Simulation summary

Nb9PdAs7 (space group P-6), (11-20) surface, ending in Nb over 3 As, Nb, 2 Nb and Nb2As3 by r²SCAN → work function Φ 4.2 eV
Mg5Pd4Pt (space group P4/mmm) by r²SCAN → CIE L* 84, a* 0.00, yellowness (b*) 8, chroma (C*_ab) 8
amorphous As44Te36.4Se19.6 by r²SCAN+D3 (remark: a learned potential made the glass) → formation energy per atom 0.0723 eV/atom
Ca3Ga2N4 (space group C2/m) by r²SCAN → C44 73.2 GPa, C55 43.5 GPa, C66 70.0 GPa, C15 -14.3 GPa, C25 0.1 GPa, C35 12.6 GPa
Rb2CaHgBr6 (space group P21/c) by r²SCAN+rVV10 → Rb-site V_zz -1.15 ×10²¹ V/m², asymmetry parameter η of the Rb EFG tensor 0.97, Rb NQCC (absolute value) 3.72 MHz, highest-frequency Rb NQR line 2.13 MHz, Ca-site V_zz 0.40 ×10²¹ V/m², asymmetry parameter η of the Ca EFG tensor 0.76
Sc4CoPt2Zn (space group R-3m, rhombohedral) by r²SCAN → C11 197 GPa, C12 90.1 GPa, C13 81.1 GPa, C33 200 GPa, C44 48.9 GPa, C14 -9.5 GPa
Cu9In11Se20 (space group I-4, tetragonal) by r²SCAN+rVV10 shifted to the HSE06 gap → static refractive index n(0) 3.60, high-frequency dielectric constant ε_∞ 13.0, n(589 nm) 3.31, Δn (long-wavelength limit) 0.095, Δn(589 nm) 0.002, E_onset (direct absorption, α = 1/μm) 0.70 eV
SrVTeO6 (space group P-31c, trigonal) by r²SCAN → Pugh ratio (K/G) 2.31, speed of longitudinal sound waves 5.80 km/s, speed of sound (transverse waves) 3.04 km/s, average acoustic velocity 3.40 km/s, Debye temperature (Θ_D) 422 K, κ_ph,min 1.2 W/m-K
RbZnScBr6 (space group P312, trigonal) by HSE06 → theoretical E_gap 4.3 eV
Y12Ru3In2 (space group I4/mmm, tetragonal) by r²SCAN → In-site V_zz -13.4 ×10²¹ V/m², asymmetry parameter η of the In EFG tensor 0.04, In NQCC (absolute value) 250 MHz, highest-frequency In NQR line 41.7 MHz
rock-salt LaTe (space group Fm-3m) by r²SCAN+rVV10 → V/N 34 Å³ per atom; vs experiment: volume 33.11 Å³/atom (diffraction)
rhombohedral Al2O3 (0001) on top of NaCl-type LuN (100) by r²SCAN+rVV10 → work of separation per unit area 2.02 J/m^2, minimum distance across the interface d_min 1.86 Å, interface dipole -0.891 eV
Sc2ZnSn2 (space group P4/mbm, tetragonal) by r²SCAN → unscreened intraband plasma energy 2.76 eV, minimum unscreened plasma energy over polarizations 2.42 eV, ħω of the lowest plasmon 13.99 eV, total solar absorptance of an opaque surface 45 %, T_lum (film thickness 10 nm) 19 %, width of the hyperbolic region 0.00 eV
ordered Ta0.75Nb0.25Te2 (space group R-3m, rhombohedral) by r²SCAN+rVV10 → density of states at the Fermi energy including spin-orbit interaction 0.62 per eV per atom
HoGaAl (space group C2/m), no spin by r²SCAN → V/N 20 Å³ per atom
C8H17N3O4S2 (space group P21) by r²SCAN+rVV10 → energy above hull (E_hull) 205 meV atom⁻¹, atomization energy per atom 4.24 eV/atom, density ρ 1.54 g/cm^3
titanium monoaluminide (space group Cmcm, orthorhombic) by r²SCAN → unscreened intraband plasma energy 4.15 eV, minimum unscreened plasma energy over polarizations 3.03 eV, ħω of the lowest plasmon 16.78 eV, total solar absorptance of an opaque surface 46 %, T_lum (film thickness 10 nm) 26 %, width of the hyperbolic region 0.00 eV
CaLaPt8Ga2 (space group P6/mmm) by r²SCAN → Drude plasma frequency 3.75 eV, Fermi velocity v_F (rms) 4.79 ×10⁵ m/s, ρ_0 × λ 18.0 ×10⁻¹⁶ Ω m², minimum plasma energy ħω_p 3.38 eV, max. plasma freq. 4.41 eV, ρ_0λ along the best axis 14.1 ×10⁻¹⁶ Ω m²
Ca3Fe2Si3O12 (space group Ia-3d) by r²SCAN+U → maximum local magnetic moment 4.07 Bohr magnetons, saturation magnetization 0.00 T, lowest energy among non-FM spin configurations, referenced to FM -7 meV per magnetic atom
Sr2Ga2Al (space group C2/m, monoclinic) by r²SCAN → reflectance at 450 nm 43 %, reflectance at 550 nm 47 %, reflectance at 633 nm 50 %, reflectance at 650 nm 51 %
barium zinc niobium oxide (space group P-3m1, trigonal), V_Zn by HSE06 → (4+/3+) CTL below the CBM 3.55 eV
NiIrSbO6 (space group P42nm, tetragonal), at T = 300 K by r²SCAN+U → cutoff frequency for 50% of the phonon heat transport 80 cm^-1, cutoff frequency for 90% of the phonon heat transport 155 cm^-1
LiNbO3-type magnesium titanium trioxide (space group R3c, rhombohedral), biaxial ε_∥ = -1%, (0001) plane by PBEsol → V/N 10 Å³ per atom; vs experiment: unstrained MgTiO3 (R-3): volume 10.25 Å³/atom (diffraction)
ordered AlSb0.25As0.75 (space group P-43m, cubic), As_i by r²SCAN+rVV10 with HSE06 band edges → no. of unpaired electrons for defect charge +1 0.00, no. of unpaired electrons for defect charge 0 1, no. of unpaired electrons for defect charge -1 0.00
Ba2SrAu (space group R3m, rhombohedral) by r²SCAN → atomization energy per atom 2.73 eV/atom, density ρ 4.51 g/cm^3, E_form (SOC) -0.400 eV/atom
Rh4PdGa5 (space group P4/mmm, tetragonal) by r²SCAN → shear modulus G 62.6 GPa, E-modulus 170 GPa, Poisson's ratio 0.36, density ρ 10.5 g/cm^3, bulk modulus under hydrostatic loading 195 GPa, Ranganathan–Ostoja-Starzewski anisotropy index 0.32
Al5Ge (space group Cmmm) by HSE06 → average DOS within approximately ±0.4 eV of the Fermi level 0.357 states/eV per atom
NaSc3(H2PO3)6(HPO3)2 (space group P-1, triclinic) by r²SCAN shifted to the HSE06 gap → static refractive index n(0) 1.58, high-frequency dielectric constant ε_∞ 2.50, n(589 nm) 1.60, Δn (long-wavelength limit) 0.044, Δn(589 nm) 0.046, Abbe's number 64
Ga2Al4P3As3 (space group Pm, monoclinic), -1.5% biaxial (001) strain at constant perpendicular cell length by GFN1-xTB (tight binding) → ΔE vs. the undeformed cell 5.261 meV atom⁻¹, mean biaxial stress (tension positive) -2.673 GPa
Hf2Cr4Al3C3 (space group C2/c, monoclinic) by r²SCAN → heat of formation -0.4 eV/atom
TaV2Rh (space group Ama2) by r²SCAN → ε′(633 nm) -10, dielectric loss factor ε″ at 633 nm wavelength 44
a-SiSbTeS (atomic ratio Si:Sb:Te:S = 16:12:49:23) by r²SCAN+rVV10 (remark: a learned potential made the glass) → ε_∞ 9.67, zero-frequency dielectric constant 18.5